With r²SCAN, we obtain for ErSeI in Pmmn a hole mass in the heaviest direction of 0.99 mₑ, a density-of-states mass of the holes of 1.55 mₑ, a holes' distance to the next band at their edge of 0.07 eV and a holes' least distance to the next band, among the states near their edge of 0.00 eV.

With r²SCAN, we obtain for trigonal Cu3KSe2 in P-3m1 an energy of formation of -0.50 eV/atom.

With r2SCAN+U, we obtain for trigonal IMnNaO6 in P312 (remark: the magnetic order is undecided) a net moment of 0.33 μB/atom.

As measured, LiN2P (I-42d) at ambient pressure has a volume of 9.31 Å³/atom (diffraction). With r²SCAN, we obtain for tetragonal LiN2P in I-42d (at 20 GPa) a volume of 8.3 Å³/atom.

With HSE06, we obtain for cubic ordered Sc0.25Ga0.75N in Pm-3m a calculated band gap of 1.32 eV.

Calculations on tetragonal Cu3PtZn4 in I4/mmm with r²SCAN yield a volume of 12.9 Å³/atom.

Calculations on a two-dimensional crystal of triclinic ordered Sb2Se1.5Te1.5 in P-1 (1 layer) with PBE+D3(BJ) yield a cleavage energy of 0.41 J/m2.

Experimentally, unstrained GeTe (Fm-3m) has a volume of 27.27 Å³/atom (diffraction). With r²SCAN, we obtain for α-GeTe in R3m (+1.2% biaxial strain in the (0001) plane) a volume of 28.2 Å³/atom.

With MACE-MPA-0 (machine-learned potential), we obtain for HfWCN in P3m1 a shear modulus (Hill average) of 85.10 GPa, a Young's modulus (Hill average) of 225.2 GPa, an elastic constant C11 of 362.4 GPa, an elastic constant C12 of 111.8 GPa, an elastic constant C13 of 124.4 GPa and an elastic constant C33 of 488.5 GPa.

With vdW-DF2, we obtain for CaC2-type barium peroxide (+2.4% biaxial strain in the (001) plane) an energy relative to the unstrained cell of 9.684 meV/atom and a mean in-plane stress, positive in tension of 3.358 GPa.

With HSE06, we obtain for hexagonal KLiTe in P-6m2 a calculated band gap of 2.93 eV.

With LDA (VWN), we obtain for 2H-tin disulfide (+1% biaxial strain in the (0001) plane, other dimensions held) a hole mass (harmonic mean over directions) of 0.416 m_e.

With MACE-MPA-0 (machine-learned potential), we obtain for hexagonal AgIn2Ni3 in P-6m2 a bulk modulus of 91 GPa.

With PBEsol+D3, we obtain for magnesium aluminate spinel in Fd-3m a calculated band gap of 5.22 eV.

Measurements on MnAs (phase not stated) find a saturation moment per atom of 1.7 μB (saturation moment at 0 K). With r²SCAN, we obtain for hexagonal manganese arsenide in P6_3/mmc a net moment of 1.98 μB/atom.

Calculations on hexagonal Be5Ca4NaSi5 in P-6m2 with anisotropic Eliashberg theory in r2SCAN yield a superconducting temperature by anisotropic Eliashberg theory in r2SCAN of 2.1 K.

Calculations on hexagonal AgLaMg in P-62m with r²SCAN yield a calculated band gap of 0.00 eV.

With PBE, we obtain for hexagonal GaPt2Y in P6_3/mmc a bulk modulus of 130 GPa.

With r²SCAN, we obtain for tetragonal Cl3HgRb in P4/mbm a density of 4.51 g/cm³, an energy above competing phases of 27 meV/atom and a cohesive energy of 2.41 eV/atom.

With r2SCANh, we obtain for Pb2ZnWO6 in Pnma a calculated least direct gap of 3.53 eV, a calculated band gap with spin-orbit coupling of 3.48 eV, a density of 9.57 g/cm³ and an energy above competing phases of 36 meV/atom.

With PET-MAD-S 1.6 (machine-learned potential), we obtain for a neutral fluorine vacancy (V_F) in tetragonal Cu2FN in P-4m2 (32-atom cell, from the pure elements) a defect formation energy of 3.78 eV.

Calculations on rhombohedral Fe3KMg2S7 in R3m with r²SCAN yield a magnetisation with spins free to turn of 0.00 T and a net moment per magnetic atom with spins free to turn of 0.00 μB.

Experiment gives AuCuZn2 (Fm-3m) a volume of 14.38 Å³/atom (diffraction). With r²SCAN, we obtain for L21 AuCuZn2 a volume of 14.2 Å³/atom.

With r2SCAN+rVV10, we obtain for trigonal GeI2La2 in P-3m1 an exfoliation energy of 12.1 meV/Å².

Calculations on Rb2K2PtSe5 in Pmma with r2SCAN+rVV10 yield a density of 4.84 g/cm³, an energy above competing phases of 25 meV/atom and a cohesive energy of 3.30 eV/atom.

Calculations on monoclinic BiLaO6Ra2 in C2/m with r2SCANh yield a volume of 17.4 Å³/atom.

When unstrained WC (P-6m2) is measured, the resistivity is 19 μΩ cm. When unstrained WC (WC type, P-6m2) is measured, the resistivity is 19.2 μΩ cm. With PBEsol, we obtain for hexagonal tungsten carbide in P-6m2 (+3% biaxial strain in the (0001) plane) a lowest optical phonon at the zone centre (negative if imaginary) of 553.2 cm⁻¹, a resistivity from phonons at 300 K (in the basal plane) of 11.72 μΩ cm, a resistivity from phonons at 300 K (along c) of 18.75 μΩ cm, an electron-phonon coupling constant λ of 0.172 and an electrons' mean free path at 300 K of 19.36 nm.

Calculations on tetragonal Bi2HfMgPt2 in I-42d with r²SCAN yield a density of 12.33 g/cm³, an energy above competing phases of -7 meV/atom, a cohesive energy of 4.72 eV/atom and a states at Fermi level of 0.046 per eV per atom.

With PBEsol, we obtain for monoclinic ordered In0.25Al0.75As in Pm (at 0.5 GPa) a volume of 23.9 Å³/atom.

With r2SCAN+rVV10, we obtain for monoclinic CsNaP2Pd in C2/m a volume of 30.9 Å³/atom.

Calculations on rock-salt zinc selenide with PBE (remark: doubtful: it includes the strain energy of another functional's geometry) yield an energy relative to the zinc blende structure of 313.0 meV/atom.

With r²SCAN, we obtain for L10 titanium aluminide (+1.5% biaxial strain in the (001) plane) a density of states within about 0.2 eV of the Fermi level of 0.814 states/eV per atom, a mean Fermi velocity of 4.038 10⁵ m/s, a Drude plasma energy (mean over directions) of 4.952 eV, a Drude plasma energy (in the basal plane) of 5.139 eV, a Drude plasma energy (along c) of 4.556 eV and a resistivity times mean free path, ρλ (mean over directions) of 9.099 10⁻¹⁶ Ω m².